The (010) face of α-hafnium diantimonide (3.7 Å film) was studied in HISS (remark: doubtful), where its DOS within ~0.2 eV of EF equals 0.498 states/eV per atom.
SnCu3Pd12 [P4/mmm] was studied in r2SCAN, where its absorption cross section per particle volume (C_abs/V) for a small sphere immersed in water, 400 to 700 nm equals 18 μm²/μm³ and its absorption cross section per particle volume (C_abs/V) for a small sphere immersed in water, 700 to 1350 nm equals 3.7 μm²/μm³.
dysprosium niobate (DyNbO4) [C2/c] (at 600 K) was studied in r2SCAN, where its lattice thermal conductivity (kL) equals 2.7 W m⁻¹ K⁻¹, its κ_lat without phonon-isotope scattering equals 2.7 W m⁻¹ K⁻¹, its κph with boundary scattering for 100 nm grains equals 2.4 W m⁻¹ K⁻¹, its thermal diffusivity α (lattice only) equals 0.88 mm²/s, its isochoric heat capacity Cv equals 3.12 MJ/(m³ K) and its anharmonic phonon line width in % of frequency (heat-capacity-weighted average) equals 5.1.
Within r2SCAN, ScOs2 [P63/mmc] is found to have a real part of the dielectric constant at a wavelength of 633 nm of -2.5 and an imaginary part of the dielectric constant at a wavelength of 633 nm of 35.
Sr2Cu2US5 [C2/m] was studied in r2SCAN, where its magnetic moment per atom equals 0.20 μB per atom.
Ba3InB3O9 [R-3] was studied in r2SCAN, where its occupation n_2p per B atom equals 1.1, its centre of gravity of the occupied B 2p states with respect to the top of the valence band equals -3.97 eV, its occupation n_2p per O atom equals 5.1 and its centre of gravity of the occupied O 2p states with respect to the top of the valence band equals -2.35 eV.
amorphous Ge17Ag10Se45S28 was studied in r2SCAN+rVV10 (remark: a learned potential made the glass; this method failed its lab check; its conductivities tend to be low), where its κAF(100 K) equals 0.141 W m⁻¹ K⁻¹, its κAF(150 K) equals 0.150 W m⁻¹ K⁻¹, its κAF(200 K) equals 0.153 W m⁻¹ K⁻¹, its κAF(250 K) equals 0.155 W m⁻¹ K⁻¹, its κAF(400 K) equals 0.157 W m⁻¹ K⁻¹ and its κAF(500 K) equals 0.158 W m⁻¹ K⁻¹.
CdI [P-3m1] was studied in r2SCAN+rVV10, where its calculated direct band gap with SOC equals 2.05 eV.
Within r2SCAN, Gd4LiH3Br8 [Pm] is found to have a shear modulus of elasticity of 18 GPa and an elastic modulus (E) of 43 GPa.
Ba2HfOS3 [Immm] (+0.5% biaxial strain in the (001) plane) was studied in LDA, where its calculated E_gap equals 1.48 eV.
HgCa2Rb3F9 [P-3m1] was studied in r2SCAN, where its hull distance equals 6 meV/atom, its cohesive energy equals 4.19 eV/atom, its crystal density equals 4.36 g/cm^3 and its SOC-corrected formation energy equals -3.196 eV/atom.
Within r2SCAN, InPd7Sb2As2 [I4/mmm] is found to have an electric field gradient Vzz at Sb of -8.11 ×10²¹ V/m², a Sb-site field-gradient asymmetry parameter of 0.00, a size of the Sb NMR quadrupolar coupling CQ of 106 MHz, a highest zero-field quadrupole resonance frequency of the Sb nuclei of 31.9 MHz, an electric field gradient Vzz at As of -10.4 ×10²¹ V/m² and an As-site field-gradient asymmetry parameter of 0.00.
Sn2ZnCdSb4 [I-4] was studied in r2SCAN+rVV10, where its C11 equals 67.3 GPa, its C12 equals 37.4 GPa, its C13 equals 37.0 GPa, its C33 equals 68.1 GPa, its C44 equals 30.6 GPa and its C66 equals 30.6 GPa.
Nb2TaGa2S6 [R32] was studied in r2SCAN+rVV10, where its absorption cross section per particle volume (C_abs/V) for a small sphere immersed in water, 400 to 700 nm equals 7.4 μm²/μm³ and its absorption cross section per particle volume (C_abs/V) for a small sphere immersed in water, 700 to 1350 nm equals 1.3 μm²/μm³.
Si(001)/SiO2 interface with interstitial Cu, graded model (0.84×10¹⁴ per cm²) was studied in r2SCAN (remark: an idealized interface; this method failed its lab check), where its segregation energy relative to bulk silicon equals 0.02 eV.
Within PBEsol, In2ZnLaMg [I-4m2] is found to have an in-plane ρλ product of 23.33 10⁻¹⁶ Ω m², a ρ0λ along c of 32.01 10⁻¹⁶ Ω m², a polycrystalline Poisson's ratio ν (Hill average) of 0.267, a longitudinal sound speed in the polycrystalline material of 4.015 km/s, a transverse acoustic velocity vT in polycrystalline form of 2.263 km/s and a Debye temperature from elastic constants of 259.8 K.
Sn8AuCu [C222] (+0.8% biaxial strain in the (010) plane) was studied in r2SCAN, where its a equals 6.460 Å, its b-axis length equals 11.84 Å, its c-axis lattice parameter equals 6.486 Å, its crystal density equals 8.102 g/cm^3, its average nearest-neighbor distance equals 2.797 Å and its min. Au–1NN distance equals 2.898 Å.
Within r2SCAN, Ge6As6Sb13Se75 glass (at.%) (remark: a learned potential made the glass) is found to have a static dielectric constant ε0 of 12.937.
Within r2SCAN, the (101) face of Cu2USi2 [I4/mmm] (a half layer of U termination above Cu) is found to have an electron work function of 3.09 eV.
Cr2Lu2C3 [C2/m] (-0.8% biaxial strain in the (100) plane) was studied in PBEsol, where its mean atomic volume equals 12.3 A^3/atom.
Within r2SCAN, Ce4TiO4Te4 [C2/m] is found to have an absolute value of the spin moment μS at the Ce site (SOC included) of 0.85 μ_B, an absolute value of the spin moment μS at the Ti site (SOC included) of 0.25 μ_B and a total spin magnetic moment with spin-orbit coupling of 3.96 μB per formula unit.
Selenium substituting for oxygen (Se_O) in rutile tin dioxide was studied in r2SCAN with HSE06 band edges, where its no. of unpaired e⁻ (charge +4) equals 0.00, its no. of unpaired e⁻ (charge +2) equals 0.00, its no. of unpaired e⁻ (charge +1) equals 1 and its no. of unpaired e⁻ (charge 0) equals 0.00.
Within PET-MAD-S 1.6 (machine-learned potential), Ga4PAs2Sb [P-4m2] is found to have a mean atomic volume of 23.6 A^3/atom.
Within HSE12s, the (001) face of Ga6PdRu5 [Immm] (6.4 Å film) (remark: doubtful: it includes the strain energy of another functional's geometry) is found to have a surface energy γ of 2.13 J m-2.
C15 ZrV2 [Fd-3m] was studied in r2SCAN, where its d ln μ/d ln V of the magnetic moment μ equals 4.01 and its modulus of hydrostatic compression equals 102 GPa. In experiments on ZrV2 (Fd-3m), the bulk modulus is 135.1 GPa (resonant ultrasound spectroscopy).
Within r2SCAN, Ga4ZnIr5 [P4/mmm] is found to have a mean atomic volume of 13.8 A^3/atom.
CaP4O11 [P2_1/c] was studied in r2SCAN, where its effective mass of holes in the a direction equals 49 m_0.
Within r2SCAN, Ti8C2N3 [C2/m] is found to have a C11 of 386 GPa, a C12 of 99.9 GPa, a C13 of 107 GPa, a C22 of 384 GPa, a C23 of 102 GPa and a C33 of 341 GPa.
Cr2Ge3O10 [Cm] was studied in r2SCAN+rVV10, where its mean atomic volume equals 9.3 A^3/atom.
Cd3AcP3 [P6_3/mmc] was studied in r2SCAN+rVV10 shifted to the HSE06 gap, where its refractive index extrapolated to infinite wavelength equals 3.22, its optical dielectric constant equals 10.4, its index of refraction n for 589 nm light equals 3.80, its birefringence Δn at long wavelengths equals 0.133, its birefringence (λ = 589 nm) equals 0.080 and its photon energy at which the direct absorption coefficient reaches 1 μm⁻¹ equals 1.71 eV.
Within r2SCAN+U, MoHf2CeO8 [Cmmm] is found to have an effective mass of holes in the a direction of 5.7 m_0, a b-axis hole effective mass of 7.3 m_0 and an effective mass of holes in the c direction of 29 m_0.
Within r2SCAN with HSE06 band edges, nitrogen substituting for sulfur (N_S) in BeMgS2 [I-42d] is found to have an E_ZPL (electron capture, initial charge 0) of 3.01 eV, a relaxation energy for electron capture in charge state 0 of 0.72 eV, a mean energy of the phonons coupled to electron capture by a center of charge 0 of 61 meV, a Huang–Rhys factor (lower bound) for electron capture in the 0 charge state of 11.7, a classical nonradiative multiphonon (NMP) barrier for electron capture in charge state 0 of 1.83 eV and a PL band maximum ħω_max for radiative capture of a CBM electron in charge state 0 of 2.29 eV.